First-principles data

Mn8Si2B3 in No. 59 / r2SCAN / volume: 10.8 Å^3/atom
Y5PtAg4 in No. 123 / r2SCAN / volume: 23.3 Å^3/atom
Na2NHSO3 in Pccn / r2SCAN / volume: 12.3 Å^3/atom
Ba5Cr5O14 in No. 12 / r2SCAN+U / volume: 14.2 Å^3/atom
GeZrSSe3 in P1 / rev-vdW-DF2 / volume: 24.4 Å^3/atom
TiSnPt2S8 in No. 12, under uniaxial strain of -0.8% in the [001] direction / PBEsol / volume: 20.3 Å^3/atom
SrSn2TeSe2 in P-3m1 / r2SCAN+rVV10 / volume: 30.0 Å^3/atom
BaCuAl2 in No. 166 / r2SCAN / volume: 24.8 Å^3/atom
B2 NiMn in Pm-3m, -1.6% uniaxial strain along [110] / LDA / volume: 11.4 Å^3/atom [observed: unstrained NiMn (Pm-3m): volume = 13.23 Å³/atom (diffraction)]
La2NiS in Cmcm / r2SCAN / volume: 24.8 Å^3/atom
Ba3Sr6Mg6Cu6As4P8 in C2/m / HSE06 / volume: 23.2 Å^3/atom
NaScOsH6 in No. 216 / HSE06 / volume: 8.6 Å^3/atom
Zn3Po2Se in No. 9 / r2SCAN+rVV10 / volume: 27.9 Å^3/atom
LaFe4Sn6 in No. 121 / r2SCAN / volume: 21.1 Å^3/atom
FeIr2Cu in No. 12 / r2SCAN / volume: 13.3 Å^3/atom
VSbF10 in No. 2 / r2SCAN+rVV10 / volume: 14.3 Å^3/atom